Computed values

With r2SCAN+D4, we obtain for rock-salt LiF a shear modulus of a randomly oriented polycrystal of 59.1 GPa, an effective isotropic Young modulus Y of 142 GPa, an isotropic Poisson's ratio of 0.200, an elastic constant C11 of 143 GPa, an elastic constant C12 of 46.8 GPa and an elastic constant C13 of 46.8 GPa. In the lab, it shows a shear modulus of 45.8 GPa (single crystal, geometric mean [C44(C11-C12)/2]^1/2 from single-crystal stiffnesses), a Young's modulus of 110 GPa, a Poisson's ratio of 0.22 (rocksalt, single crystal), a C11 of 117.7 GPa (adiabatic) and a C12 of 46 GPa (293 K).

Calculations on rutile ZnF2 in P42/mnm with DFT-LDA yield a shear modulus of a randomly oriented polycrystal of 34.7 GPa, an effective isotropic Young modulus Y of 95.5 GPa, an isotropic Poisson's ratio of 0.376, an elastic constant C11 of 138 GPa, an elastic constant C12 of 120 GPa and an elastic constant C13 of 109 GPa. Measurements on it find a shear modulus of 39.33 GPa (rutile, 298 K, Hill average of single-crystal constants, ultrasonic pulse), a Poisson's ratio of 0.341 (rutile, 298 K, Hill average of single-crystal constants, ultrasonic pulse), a C11 of 125.5 GPa, a C12 of 91.8 GPa and a C13 of 83 GPa.

With RPBE, we obtain for CePO4 in P21/c, #14 a shear modulus of a randomly oriented polycrystal of 39.3 GPa, an effective isotropic Young modulus Y of 102 GPa, an isotropic Poisson's ratio of 0.301, an elastic constant C11 of 203 GPa, an elastic constant C12 of 67.2 GPa and an elastic constant C13 of 66.9 GPa. Experiment gives CePO4 (P21/c) a shear modulus of 58 GPa (polycrystal) and a Young's modulus of 150 GPa (polycrystal).

With DFT (PBE), we obtain for tetragonal WSi2 a shear modulus of a randomly oriented polycrystal of 190 GPa, an effective isotropic Young modulus Y of 442 GPa, an isotropic Poisson's ratio of 0.164, an elastic constant C11 of 420 GPa, an elastic constant C12 of 116 GPa and an elastic constant C13 of 93.4 GPa. When it is measured, the shear modulus is 204 GPa, the Young's modulus is 467.9 GPa, the Poisson's ratio is 0.14, the C11 is 442.8 GPa, the C12 is 121.7 GPa and the C13 is 81 GPa.

With r2SCAN+D4, we obtain for Ca4LaO(BO3)3 in Cm, #8 a shear modulus of a randomly oriented polycrystal of 41.5 GPa, an effective isotropic Young modulus Y of 110 GPa, an isotropic Poisson's ratio of 0.325, an elastic constant C11 of 161 GPa, an elastic constant C12 of 70.4 GPa and an elastic constant C13 of 86.4 GPa.

Calculations on rock-salt CsH in Fm-3m with r2SCAN+rVV10 yield a shear modulus of a randomly oriented polycrystal of 6.85 GPa, an effective isotropic Young modulus Y of 16.9 GPa, an isotropic Poisson's ratio of 0.234, an elastic constant C11 of 28.9 GPa, an elastic constant C12 of 1.5 GPa and an elastic constant C13 of 1.5 GPa.

With r2SCAN+U, we obtain for BaV6O11 in P63/mmc, #194 a shear modulus of a randomly oriented polycrystal of 81.9 GPa, an effective isotropic Young modulus Y of 215 GPa and an isotropic Poisson's ratio of 0.310.

With DFT (PBEsol), we obtain for γ-Ni31Si12 a shear modulus of a randomly oriented polycrystal of 74.9 GPa, an effective isotropic Young modulus Y of 202 GPa, an isotropic Poisson's ratio of 0.351, an elastic constant C11 of 342 GPa, an elastic constant C12 of 184 GPa and an elastic constant C13 of 162 GPa. In the lab, Ni31Si12 (P321) shows a Young's modulus of 177 GPa (average for polycrystalline thin film).

Calculations on C14 TiCr2 in P63/mmc, #194 with r2SCAN meta-GGA yield a shear modulus of a randomly oriented polycrystal of 74.1 GPa, an effective isotropic Young modulus Y of 199 GPa, an isotropic Poisson's ratio of 0.343, an elastic constant C11 of 333 GPa, an elastic constant C12 of 149 GPa and an elastic constant C13 of 158 GPa.

With DFT (PBEsol), we obtain for stibnite (Sb2S3) a shear modulus of a randomly oriented polycrystal of 17.7 GPa, an effective isotropic Young modulus Y of 44.4 GPa, an isotropic Poisson's ratio of 0.254, an elastic constant C11 of 32.1 GPa, an elastic constant C12 of 17.1 GPa and an elastic constant C13 of 13.8 GPa.

Calculations on scheelite ZrGeO4 with r2SCAN+D4 yield a shear modulus of a randomly oriented polycrystal of 99.6 GPa, an effective isotropic Young modulus Y of 261 GPa, an isotropic Poisson's ratio of 0.312, an elastic constant C11 of 426 GPa, an elastic constant C12 of 182 GPa and an elastic constant C13 of 142 GPa.

With BLYP, we obtain for rock-salt VN a shear modulus of a randomly oriented polycrystal of 136 GPa, an effective isotropic Young modulus Y of 346 GPa, an isotropic Poisson's ratio of 0.276, an elastic constant C11 of 470 GPa, an elastic constant C12 of 151 GPa and an elastic constant C13 of 151 GPa. When it is measured, the shear modulus is 159 GPa (isotropic average) and the Young's modulus is 357 GPa (NaCl type). When VN (Fm-3m) is measured, the Poisson's ratio is 0.256 (film, VRH average of measured elastic constants), the C11 is 533 GPa (film, line-focus acoustic microscopy) and the C12 is 135 GPa (film, line-focus acoustic microscopy).

Calculations on pyrite-type MnS2 with DFT-LDA yield a shear modulus of a randomly oriented polycrystal of 108 GPa, an effective isotropic Young modulus Y of 268 GPa, an isotropic Poisson's ratio of 0.247, an elastic constant C11 of 403 GPa, an elastic constant C12 of 62.9 GPa and an elastic constant C13 of 62.9 GPa.